Simulation summary

Ba₃SrCu₄O₈ [Cm] by MACE-MPA-0 (machine-learned potential) → bulk modulus 82 GPa
La3Ni3Zn [Cmcm] by r²SCAN → bulk modulus 70 GPa
NaTlTe [P4/nmm] by r2SCAN+rVV10 → bulk modulus 22 GPa
Y₂Sc₂Si₂C [I4/mmm] by r²SCAN → bulk modulus 93 GPa
Zr2Cu [I4/mmm] by r²SCAN → bulk modulus 114 GPa
CaLaMn4Ge4 [P4/mmm] by PET-OMat-S (machine-learned potential) → bulk modulus 89 GPa
Pt2Cu5Ag [I4/mmm] by GGA-PBEsol → bulk modulus 189 GPa
orthorhombic CaZrO₃ by PBE0 → bulk modulus 164 GPa [expt.: bulk modulus 154 GPa (high-pressure diffraction)]